First-principles data

Within DFT-r2SCAN, rhombohedral Nb$_2$Ru$_3$Sn$_2$ in No. 160 is found to have a one-dimensional rms displacement of Nb atoms at 0 K of 0.033 Å, a one-dimensional rms displacement of Ru atoms at 0 K of 0.032 Å and a one-dimensional rms displacement of Sn atoms at 0 K of 0.032 Å.

Within rVV10, a Zr-for-Ti substitution in monoclinic TiNi$_2$Te$_3$ in No. 11 (site fraction 1/4) is found to have a substitutional energy of -0.36 eV.

Within r2SCAN+rVV10, a hexagonal Ti$_2$AlC (0001)/cubic HfO$_2$ (111) stack (remark: this method failed a lab check: work of separation) is found to have a work of separation of 2.19 J/m^2.

Within DFT-r2SCAN, rhombohedral ZnO (zinc oxide) in No. 160 is found to have an electron DOS effective mass of 0.19 m0, an effective density of states for electrons at room temperature of 2.1e+18 cm⁻³, an energy separation to the next conduction band of 2.20 eV, an effective mass of holes of 1.9 m0, a hole density-of-states effective mass of 3.1 m0 and a N$_V$ (300 K) of 1.4e+20 cm⁻³. Experiment gives ZnO (wurtzite, P63mc) a hole mass of 0.59 m_e (single value).

Within DFT-PBEsol, tetragonal CaNi$_2$Ge$_2$ (001) in No. 139 (non-spin-polarized) is found to have a surface energy per unit area of 1.22 J/m^2.

Within DFT-r2SCAN, amorphous Al71Si20Ti9 oxide (remark: a learned potential made the glass) is found to have a calculated E$_{gap}$ (incl. tail states) of 3.471 eV.

Ba2Sr6PdPt in Fm-3m was studied in DFT-r2SCAN, where its shear modulus of elasticity equals 11.3 GPa, its Young's modulus (Y) equals 28.4 GPa, its Poisson's ratio equals 0.26, its crystallographic density D$_x$ equals 3.97 g/cm3, its modulus of hydrostatic compression equals 20.1 GPa and its Ranganathan–Ostoja-Starzewski anisotropy index equals 0.06.

Within DFT-r2SCAN, orthorhombic Ca$_2$Ir$_3$ in No. 71 is found to have a magnitude of the spin contribution to the iridium magnetic moment in the presence of SOC of 0.48 μ_B.

Within DFT-r2SCAN, cubic Ra$_2$CeRuO$_6$ in No. 225 is found to have a main component V$_{zz}$ of the EFG tensor at O of 5.09 ×10²¹ V/m², an EFG asymmetry parameter η at the O site of 0.21, a size of the O NMR quadrupolar coupling C$_Q$ of 3.15 MHz and a position of the highest-frequency peak in the oxygen NQR spectrum of 0.937 MHz.

monoclinic Ca$_7$NbSi$_2$N$_9$ in No. 11 was studied in DFT-HSE06, where its calculated smallest direct band-gap energy E$_g$,dir equals 3.16 eV and its calculated E$_{gap}$ with SO coupling equals 3.16 eV.

orthorhombic BaTeS$_2$ in No. 44 was studied in r2SCAN+rVV10, where its band-gap shift per unit pressure equals -34.5 meV/GPa, its calculated dE_g/d ln V equals 0.85 eV, its calculated hydrostatic deformation potential of the lowest direct gap (dE/d ln V) equals 0.25 eV and its modulus of hydrostatic compression equals 24.5 GPa.

monoclinic NH$_4$HS$_2$O$_7$ in No. 14 was studied in r2SCAN+rVV10, where its electron effective mass along a direction 6° from [10$\bar{1}$] equals 0.54 m0, its electron effective mass along the b axis equals 0.66 m0 and its electron effective mass along a direction 3° from [101] equals 0.67 m0.

Within r2SCAN+rVV10 shifted to the HSE06 gap, tetragonal K$_2$CaMgSb$_2$ in No. 115 is found to have a long-wavelength refractive index of 2.60, an ε$_{inf}$ of 6.76, a RI at 589 nm of 3.13, a long-wavelength refractive-index anisotropy of 0.040, a birefringence Δn at 589 nm of 0.110 and a direct absorption onset at α = 1 μm⁻¹ of 2.05 eV.

The (10-11) surface of La5Bi3 in P63/mcm (ending in 2 La over Bi) was studied in r2SCAN+rVV10, where its vacuum work function equals 2.80 eV.

Within DFT-r2SCAN, 2H-YCuO$_2$ is found to have a heat capacity per unit mass at room temperature of 0.442 J/g·K.

Within DFT-r2SCAN, orthorhombic NiPd in No. 51 is found to have a Ni 3d orbital occupancy per atom of 8.7, an E$_F$-referenced center of mass of the occupied Ni 3d partial DOS of -2.12 eV, a Pd 4d orbital occupancy per atom of 9.3 and an E$_F$-referenced center of mass of the occupied Pd 4d partial DOS of -3.24 eV.

Within linear response in r2SCAN, orthorhombic Ti$_2$Nb$_3$B$_2$ in No. 59 (spin-orbit: if heavy) is found to have a λ$_{ep}$ of 0.83.

triclinic SrRhF$_6$ in No. 2 was studied in DFT-r2SCAN, where its average self-force constant of Sr equals 63 N/m, its average self-force constant of Rh equals 771 N/m and its average self-force constant of F equals 145 N/m.

rhombohedral Y$_2$O$_3$ (yttrium oxide) in No. 148 was studied in PBEsol ΔSCF, scaled to measurement, where its est. first 4f-to-5d transition energy of Ce(III) in absorption equals 2.61 eV.

Within DFT-r2SCAN, the (111) surface of V3Cr2B6 in Cmmm (no spin) is found to have a surface energy per unit area of 3.01 J/m^2.

FeNi6Al3 in P21/m was studied in DFT-r2SCAN, where its plasma frequency equals 3.85 eV, its rms band velocity at the Fermi level equals 3.31 ×10⁵ m/s, its ρλ equals 13.1 ×10⁻¹⁶ Ω m², its lowest Drude plasma frequency equals 3.14 eV, its highest plasma frequency ω$_p$ in any direction equals 4.79 eV and its resistivity scaling figure of merit ρλ for the best axis equals 8.52 ×10⁻¹⁶ Ω m².

tetragonal Nb$_2$AuAl in No. 139 was studied in DFT-r2SCAN, where its incompressibility equals 174 GPa.

Within DFT-r2SCAN, pentlandite-type Co$_8$FeS$_8$ is found to have an ε″ (interband, 0.5 eV) of 38, an ε″ (interband, 0.75 eV) of 41, an ε″ (interband, 1 eV) of 28, an ε″ (interband, 1.25 eV) of 19, an ε″ (interband, 1.5 eV) of 17 and an ε″ (interband, 2 eV) of 37.

orthorhombic Cu$_2$CdSiTe$_2$S$_2$ in No. 42 was studied in r2SCAN + SOC (remark: The undoped crystal's own electrons and holes change the coefficient by 10 μV/K or more up to 10¹⁸ per cm³ at 600 K and up to 10¹⁹ at 900 K, and the second set's often at heavier doping and lower temperature too. Those values, of which some even have their sign reversed, hang on the gap, and on giving electrons and holes the same relaxation time. r2SCAN usually makes a gap too narrow. HSE06 gives these bands a gap of 1.14 eV), where its n$_i$ at 600 K equals 1e+17 cm⁻³ and its n$_i$ at 900 K equals 1.8e+18 cm⁻³.

Within r2SCAN + SOC, conduction electrons in triclinic C$_2$H$_8$NNaO$_6$P$_2$ in No. 2 is found to have a Seebeck coefficient at 900 K and a carrier concentration of 1e+18 cm⁻³ of -608 μV/K, a Seebeck coefficient at 900 K and a carrier concentration of 1e+19 cm⁻³ of -410 μV/K, a Seebeck coefficient at 900 K and a carrier concentration of 1e+20 cm⁻³ of -218 μV/K and a Seebeck coefficient at 900 K and a carrier concentration of 1e+21 cm⁻³ of -58 μV/K.

Within DFT-r2SCAN, rhombohedral GeP$_3$ (germanium triphosphide) in No. 166 is found to have a relative increase in electrical resistivity with temperature at room temperature of 0.38 % per K, a 77 K resistivity of 3.0 micro-ohm cm, a ρ$_{wire}$ (8 nm, 300 K, best of three axes) of 25 micro-ohm cm, a current-weighted average electron MFP ⟨ℓ⟩ at room temperature of 12 nm, a Drude relaxation time at room temperature of 12 fs and a Wiedemann–Franz electronic thermal conductivity at room temperature of 35 W/mK.

CuInMo2O8 in C2/c (at 600 K) was studied in DFT-r2SCAN, where its median speed of heat-carrying phonons along the lowest-κ direction equals 1.8 km/s and its τ$_{median}$ of heat carriers along the axis of smallest κ equals 2.8 ps.

monoclinic C$_{16}$H$_{24}$Cl$_4$CuN$_2$ in No. 5 was studied in PBEsol+DMFT, where its largest local d moment surviving at long times in the paramagnet equals 0.821 μ_B and its maximum instantaneous local moment of a d shell equals 0.913 μ_B.

Within HSE06+BSE, cubic Cs$_2$PdH$_6$ in No. 225 is found to have an E$_{opt}$ (first bright exciton) of 3.634 eV and a n$_{BSE}$(589 nm) of 1.933.

orthorhombic Y$_2$IrPdIn$_4$ in No. 38 was studied in DFT-r2SCAN, where its EFG asymmetry parameter η at the Pd site equals 1, its size of the Pd NMR quadrupolar coupling C$_Q$ equals 36.5 MHz and its position of the highest-frequency peak in the palladium NQR spectrum equals 9.66 MHz.

monoclinic CuZn$_2$F$_8$ in No. 12 was studied in DFT-r2SCAN, where its incompressibility equals 77 GPa.

Within GW (G0W0 from HSE06), SrCuSb in P63/mmc is found to have a quasiparticle weight at the valence band maximum of 0.78 and a Z factor at the conduction band edge of 0.79.